Calculated properties

At the r²SCAN+rVV10 level, SnGe2Se6 (C2/c) shows an E_f of -0.29 eV/atom. According to DFT-r2SCAN, the La-In-Al compound LaInAl (P-6m2) has a R at λ = 450 nm of 45 %, a R at λ = 550 nm of 44 %, a R at λ = 633 nm of 47 % and a R at λ = 650 nm of 47 %. At the DFT-r2SCAN level, the Ir-Pd-Ga compound IrPd2Ga2 (Cmmm) shows a DOS at the Fermi level of 0.16 per eV per atom. At the r²SCAN+U+rVV10 level, the rubidium molybdenum bromide Rb3Mo2Br9 (P63/mmc) shows an average volume per atom of 31.9 Å³ per atom. As measured, it has a volume of 31.38 Å³/atom (diffraction). At the DFT-r2SCAN level, MgCaBa3Si2N6 (Fdd2) shows a shear modulus of 33 GPa and an E of 87 GPa. According to DFT-r2SCAN, the lithium bismuth oxide LiBiO3 (Pccn) has a hole effective mass along the b axis of 1.2 m_0, a m_h* along a of 5.3 m_0 and a c-axis hole mass m_h,c of 19 m_0. At the DFT-HSE06 level, a random alloy of LiNb0.75Ta0.25O3 (R3c) shows a calculated E_g (with SOC) of 5.02 eV, a calculated minimum vertical gap between the valence and conduction bands of 5.11 eV, a calculated bandgap bowing coefficient b of 0.58 eV and a bowing parameter with spin-orbit coupling of 0.49 eV. In the lab, undoped LiNb0.75Ta0.25O3 (alloy, R3c) shows a band gap of 4.1 eV (diffuse reflectance). At the DFT-r2SCAN level, 121Sb Mössbauer spectroscopy of hafnium manganese antimonide Hf6MnSb2 (P-62m) shows a Sb isomer shift relative to InSb of 2.38 mm/s, an e²qQ for Sb of 0.25 mm/s, a Sb-site V_zz of -0.58 ×10²¹ V/m² and an electric field gradient asymmetry η at the antimony nucleus of 0.29. According to DFT-r2SCAN, FeGeP6 (C2/m) has an E_f of -0.13 eV/atom. At the DFT-PBEsol level, L12 Ni3Mn shows an average volume per atom of 10.8 Å³ per atom. As measured, it has a volume of 11.60 Å³/atom (diffraction). At the DFT-HSE06 level, D03 SnNi3 shows a calculated bandgap of 0.00 eV. When SnNi3 (P63/mmc) is measured, the band gap is 0 eV (a metal, no gap). According to r²SCAN+D4, TaS3 (C2/m) has a sliding barrier ΔE_slide of 2.19 meV/Å^2 and an interlayer sliding barrier (at the harder gap if there are two) of 2.19 meV/Å^2. According to DFT-r2SCAN, the Hf-Ta-Ru compound HfTaRu2 (P4/mmm) has a local magnetic moment on Ru of 0.23 μB. At the r²SCAN+rVV10 level, La4BiTe7 (P-4m2) shows an unscreened Drude ħω_p of 4.70 eV, a minimum Drude plasma frequency over polarization directions of 0.27 eV, an energy of the lowest-lying plasmon of 14.99 eV, a percentage of solar radiation absorbed by an opaque slab of 54 %, a daylight transmission at 10 nm thickness of 55 % and a bandwidth of hyperbolic dispersion of 1.25 eV. According to r²SCAN+U+rVV10 shifted to the HSE06 gap, the iron chloride FeCl3 (P312) has an absorption threshold for vertical transitions at α = 1 μm⁻¹ of 2.97 eV, a calculated absorption onset energy minus bandgap of 0.12 eV, an absorption threshold for vertical transitions at α = 10 μm⁻¹ of 3.11 eV, a 589 nm absorption coefficient due to k-conserving transitions of 0.00 per μm and an ideal solar cell efficiency for a 0.5 μm thick absorber with direct absorption only of 4.8 %. According to r²SCAN+rVV10, GaOBr (Pca21) has an E_f of -1.59 eV/atom. According to DFT-r2SCAN, the V-Ni-Pt compound VNi3Pt (Cm) has a plasma frequency of 3.23 eV, an rms band velocity at the Fermi level of 2.16 ×10⁵ m/s, an electrical resistivity times electron MFP of 11.8 ×10⁻¹⁶ Ω m², a smallest intraband plasma frequency of 2.75 eV, a largest intraband plasma frequency of 3.94 eV and a product of bulk resistivity and mean free path (ρ_0λ) along the optimal axis of 8.21 ×10⁻¹⁶ Ω m². According to N12, the (110) face of XA-type GaCoMn2 (4.0-Å-thick slab) has a magnetic moment per atom of 2.01 μB/atom. At the r²SCAN with HSE06 band edges level, Si(110) with a Sn overlayer shows a φ_Bn of 0.641 eV and a φ_Bp of 0.478 eV. Experiment gives Sn on Si a Schottky barrier for electrons of 0.58 eV (100 to 200 K, n-type, polycrystalline contact, (111) and (100) faces, C-V). According to DFT-r2SCAN, the niobium antimonide NbSb (P213) has a mean Bader charge on niobium atoms of 0.78 e and a mean Bader charge on antimony atoms of -0.78 e. At the r²SCAN+rVV10 level, the barium calcium lead sulfide BaCa2Pb4S7 (C2/m) shows a magnetic moment per atom of 0.00 μB/atom. According to r²SCAN+rVV10 shifted to the HSE06 gap, the potassium lead uranium telluride K2PbUTe4 (P2/m) has a refractive index in the long-wavelength limit of 2.64, a high-frequency dielectric constant of 6.97, a refractive index at 589 nm of 3.11, an optical birefringence (λ → ∞) of 0.305, a birefringence (λ = 589 nm) of 0.728 and an absorption threshold for vertical transitions at α = 1 μm⁻¹ of 1.97 eV. At the DFT-r2SCAN level, the calcium aluminum gallium oxide CaAl2Ga2O7 (P-1) shows an average distance from Al to its 4 nearest neighbors of 1.765 Å. According to DFT-r2SCAN, the Sc-Mg-Cu-Ga compound Sc4MgCuGa2 (R-3m) has an imaginary part of the interband dielectric function at 3 eV of 11 and an imaginary part of the interband dielectric function at 5 eV of 9.1.